[r²SCAN] Y₂MgZn₁₆ intermetallic in R3m, #160: real dielectric function ε_1(633 nm) = 1.6, imaginary part of the dielectric constant at a wavelength of 633 nm = 30
[r2SCAN+rVV10] lead sulfide in C2/c, #15: volume per atom = 27 Å^3/atom [experiment: PbS (Fm-3m): volume 26.15 Å³/atom (diffraction)]
[r²SCAN] Na₂CdGe₂S₆ in Cc, #9: distance to the convex hull = 0.0 meV atom⁻¹, atomization energy per atom = 3.43 eV per atom, mass per unit volume = 3.07 g/cm^3 [experiment: density 3.128 g/cm³ (monoclinic, calculated from X-ray cell)]
[r2SCAN with HSE06 band edges] barium aluminum sulfide (BaAl₄S₇) in Pmn2₁, #31, barium self-interstitial, optimal growth conditions for forming the defect (remark: further charges may be stable): E_form (E_F at midgap) = 3.57 eV